Simulation summary

LDA predicts that the (110) surface of CoNiSnSi (P4mm) (9.1 Å film) has a mean distance to the nearest neighbour of 2.302 Å, a distance between the film's outermost nuclei of 7.461 Å and a shortest distance between two atoms of 2.184 Å. GGA-PBEsol predicts that LaCo₂B₂ (I4/mmm) (+2% uniaxial strain along [001]) has a mean transverse strain of -0.411 %. GGA-PBEsol gives fcc Ti a volume of 16.6 Å³/atom. As measured, Ti (P63/mmc) has a volume of 17.64 Å³/atom (diffraction). r²SCAN gives NaReO3 (P-1) a largest atomic moment of 0.79 μB, a magnetisation of 0.00 T and a lead of parallel spins over the best other order of -5 meV per magnetic atom. r²SCAN+rVV10 predicts that Ge₂SiH (R-3m) has a formation energy of 0.04 eV/atom. r²SCAN+U gives FeO₂ (P-31m) a density of 4.25 g/cm³, an energy above competing phases of 323 meV/atom and a states at Fermi level of 0.50 per eV per atom. r²SCAN+rVV10 gives BS (C2/m) an electron effective mass of 0.55 m_e. r²SCAN gives ordered Sr₀.₅Ca₀.₅TeO₃ (P2₁/c) a density-of-states mass of the electrons of 5.57 mₑ, an electron mass in the lightest direction of 1.28 mₑ, an electron mass in the heaviest direction of 7.44 mₑ, an electrons' distance to the next band at their edge of 0.43 eV, a density-of-states mass of the holes of 2.37 mₑ and a hole mass in the lightest direction of 1.01 mₑ.